Calculated properties

Eu2Ca2As2O in Cmm2, superlattice period 2 + 2
functional: HSE12s
average volume per atom: 24.8 Å³ per atom

PdLa2S3 in C2/c
functional: r2SCAN+rVV10
average volume per atom: 25.1 Å³ per atom

ZrTiCu2Si4 in P4mm
functional: DFT-LDA
average volume per atom: 14.0 Å³ per atom

AlIn4N4As in R3m, uniaxial strain ε = +2.4% along [0001]
functional: DFT (PBEsol)
average volume per atom: 16.5 Å³ per atom

PdBa2O3 in Immm
functional: r2SCAN meta-GGA
average volume per atom: 17.5 Å³ per atom
measured: volume = 17.39 Å³/atom (diffraction)

Sc4N2S3 in C2/m
functional: r2SCAN meta-GGA
average volume per atom: 17.4 Å³ per atom

Pt3Cu4Au2 in C2/m
functional: r2SCAN meta-GGA
average volume per atom: 14.2 Å³ per atom

Sr2CoAsO6 in I4/m
functional: PET-OMat-S (machine-learned potential)
remark: not the ground state
average volume per atom: 11.8 Å³ per atom